## Hf2InC MAX phase
DFT (r2SCAN) results
ε_2^inter(0.5 eV): 18
ε_2^inter(0.75 eV): 20
ε_2^inter(1 eV): 23
ε_2^inter(1.25 eV): 19
ε_2^inter(1.5 eV): 17
ε_2^inter(2 eV): 17

## NaHg2UCl6 (sodium mercury uranium chloride) [Fm-3m, #225]
r2SCAN+U results
DOS effective mass m_d* of the conduction band: 7.2 m0
CB effective density of states at 300 K: 4.8e+20 cm^-3
energy separation to the next conduction band of the same spin: 0.00 eV
energy distance to the bottom of the conduction band of opposite spin: 0.58 eV
hole effective mass m_h*: 2.5 m0
DOS effective mass m*_DOS (holes): 7.2 m0

## Pt (111) (Fm-3m)/PbPo (111) (Fm-3m) interface
r2SCAN+rVV10 results
remark: this method failed a lab check: work of separation
interface separation energy: 1.51 J m⁻²

## intermetallic Ni7Ir [Fm-3m, #225]
DFT (r2SCAN) results
calculated band gap: 0.0 eV

## intermetallic Mo6PtGa [Pm-3, #200], neutral platinum vacancy defect (Vac_Pt), supercell size: 32 atoms, reference: pure elements
revTPSS results
remark: doubtful: it includes the strain energy of another functional's geometry
formation energy E_f: 4.6 eV

## C10H6Br2O [P212121, #19]
r2SCAN+rVV10 results
electron occupation of the 2p subshell per carbon atom: 2.7
C 2p-band center vs. VBM (occupied states): -5.12 eV
electron occupation of the 1s subshell per hydrogen atom: 0.6
H 1s-band center vs. VBM (occupied states): -6.29 eV
electron occupation of the 2p subshell per oxygen atom: 4.6
O 2p-band center vs. VBM (occupied states): -5.74 eV

## Ni6SiO8 [Fm-3m]
r2SCAN+U results
magnetization M: 0.0 μB per atom

## monoclinic Sm2MoO6, T = 300 K
DFT (r2SCAN) results
median mean free path of heat-carrying phonons: 27 nm
v_median of heat-carrying phonons: 2.6 km/s
median τ_ph (heat carriers): 8.9 ps

## intermetallic Nb2Rh3Pt [Cmmm, #65]
DFT (r2SCAN) results
E_f: -0.6 eV atom⁻¹

## KCu2NbSe4 (potassium copper niobium selenide) [Ama2, #40], native selenium interstitial (Se_i)
r2SCAN+rVV10 with HSE06 band edges results
300 K emission peak width (FWHM) for capture of a VBM hole by the -1 charge state: 0.45 eV

## BaLa4Ti4O15 (barium lanthanum titanium oxide) [P3c1, #158]
hybrid DFT (HSE06) results
calculated direct band gap: 4.57 eV
calculated band gap in the presence of spin-orbit coupling: 4.53 eV
lab value: BaLa4Ti4O15 (P-3c1): band gap 3.85 eV (powder, diffuse reflectance onset)

## B6 Ba6 O18 Sr1 Zr1 [R-3, #148], oxygen vacancy defect (Vac_O), 18f position, fractional coordinates 0.01, 0.26, 0.2, synthesis conditions most favouring the defect
r2SCAN with HSE06 band edges results
defect formation energy E^f for a mid-gap Fermi level: 0.45 eV

## intermetallic LaYPd4Al2 [P-6m2, #187]
PET-OMat-S (machine-learned potential) results
E_f: -0.9 eV atom⁻¹

## RuO2/Cd2SeTe (110) Schottky contact
r2SCAN with HSE06 band edges results
remark: this method failed a lab check: a barrier's change between two contacts on one III–V crystal; this method failed a lab check: a barrier's change between two nitrides or other such compounds on Si or Ge
electron Schottky barrier: -0.01 eV
hole Schottky barrier: 1.10 eV

## K2Ba3Fe8Co2As10 [C2/m]
DFT (r2SCAN) results
theoretical density: 5.66 g/cm3
decomposition energy ΔE_d (compound minus competing phases): 14 meV/atom
cohesive energy (E_coh): 3.89 eV atom⁻¹
total density of states (TDOS) at E_F: 0.12 per eV per atom

## BiLaO2Te [I4/mmm, #139], configurationally random alloy
hybrid DFT (HSE06) results
calculated band gap in the presence of spin-orbit coupling: 1.28 eV

## AgCr3O8 (silver chromium oxide) [C2/m, #12], T = 300 K
r2SCAN+U results
cutoff frequency for 50% of the phonon heat transport in 100 nm grains: 86 cm-1
cutoff frequency for 90% of the phonon heat transport in 100 nm grains: 298 cm-1

## Bi1 H1 O6 Se2 [Cmc21, #36]
r2SCAN and r2SCAN+rVV10 results
largest electro-optic tensor element r_ij: 4.75 pm/V
largest product of the cubed refractive index and the Pockels coefficient: 23.9 pm/V
largest n³r divided by the dielectric constant along the field: 5.13 pm/V

## Sn3Si5C6Ge2 [P1]
optB86b-vdW results
N(E) within ~0.4 eV of E_F: 0.152 states/eV per atom

## C15 GdIr2
DFT (r2SCAN) results
remark: metallic, and in good metals electrons carry most of the heat
Pugh's ductility index (B/G): 2.36
longitudinal wave velocity: 4.44 km/s
shear wave velocity: 2.31 km/s
Debye velocity: 2.58 km/s
Debye temperature (Θ_D): 293 K
κ_min: 0.73 W/m-K

## C18H6F10 [P-1, #2]
r2SCAN+rVV10 shifted to the HSE06 gap results
principal refractive index at 589 nm (axis inclined 44° to c): 1.47
RI at 589 nm (vibration direction 35° from b): 1.87
RI at 589 nm (vibration direction 55° from b): 4.21

## SnSi3 (tin silicide) [R-3m, #166], biaxially strained by +1.5% in the (0001) plane
hybrid DFT (HSE06) results
calculated minimum vertical band gap: 0.736 eV

## V4InB4 (vanadium indium boride) [Immm, #71]
DFT (r2SCAN) results
theoretical density: 6.28 g/cm3
cohesive energy (E_coh): 5.84 eV atom⁻¹
total density of states (TDOS) at E_F: 0.385 per eV per atom

## NaTi2(PO4)3 [R-3c], holes
HSE06+SOC results
Seebeck coefficient (1e+18 cm⁻³ doping, 300 K): 592 μV K⁻¹
Seebeck coefficient (1e+19 cm⁻³ doping, 300 K): 394 μV K⁻¹
Seebeck coefficient (1e+20 cm⁻³ doping, 300 K): 204 μV K⁻¹
Seebeck coefficient (1e+21 cm⁻³ doping, 300 K): 56 μV K⁻¹